In experiments on La2O3 (P-3m1) at ambient pressure, the band gap is 5.5 eV (optical edge). Calculations on hexagonal lanthanum(III) oxide (space group P3̄m1, trigonal) (at 2.5 GPa) with PBE0@PBE yield a calculated band gap of 6.4 eV.

Calculations on Na₃InCl₆ (space group P3̄1c, trigonal) with r²SCAN+rVV10 yield a ρ_calc of 2.65 g/cm3, a signed distance to the hull of all other phases (positive above) of -5 meV atom⁻¹ and a cohesive energy per atom of 3.27 eV atom⁻¹.

Calculations on a nanosheet of C (carbon) (space group Fmmm, orthorhombic) (1 layer) with rVV10 yield a cleavage energy Ecl of 0.4 J/m^2.

With HSE06+D3, we obtain for Cd5Zr2S4Cl10 (space group P-3m1) a calculated band gap of 2.3 eV.

Experimentally, BaTiO3 (P4mm) has a formation enthalpy of -1647 kJ/mol, or -3.414 eV/atom (298 K). Calculations on BaTiO₃ (barium titanium oxide) (space group Cmc2₁, orthorhombic) with r²SCAN yield an E_f of -3.4 eV atom⁻¹.

With r²SCAN, we obtain for V₄Ni₂N (space group Fd3̄m, cubic) a cell volume per atom of 11 Å³/atom.

In the lab, RbPdF3 (Pm-3m) shows a density of 5.16 g/cm³ (cubic perovskite, single crystal, pycnometry). Calculations on RbPdF₃ (space group Pm3̄m, cubic) with r²SCAN yield a ρ_calc of 5.20 g/cm3, a signed distance to the hull of all other phases (positive above) of -38 meV atom⁻¹ and a cohesive energy per atom of 3.64 eV atom⁻¹.

Calculations on SrCaPb₄Sn₂ (space group P4/mmm, tetragonal) with r²SCAN yield a cell volume per atom of 30 Å³/atom.

Calculations on Cs₂K₈U₅O₂₀ (space group C2/m, monoclinic) with r²SCAN+rVV10 yield a low-frequency dielectric constant of 12.

Calculations on LiCu₂Al (space group Fm3̄m, cubic) with PBEsol with the coupling to phonons yield an electronic specific heat coefficient γ of 3.30 mJ/(mol K²).

Calculations on MgZnO₂ (space group P4/mmm, tetragonal) (+1.2% biaxial strain in the (001) plane) with GGA-PBEsol yield a strain along the (001) plane normal of -1.014 %.

Calculations on a P substitutional on Si (P_Si) in Ge₂SiC (space group P3m1, trigonal) (1 in 9) with GGA-PBEsol yield a substitution energy E_sub of 0.1 eV.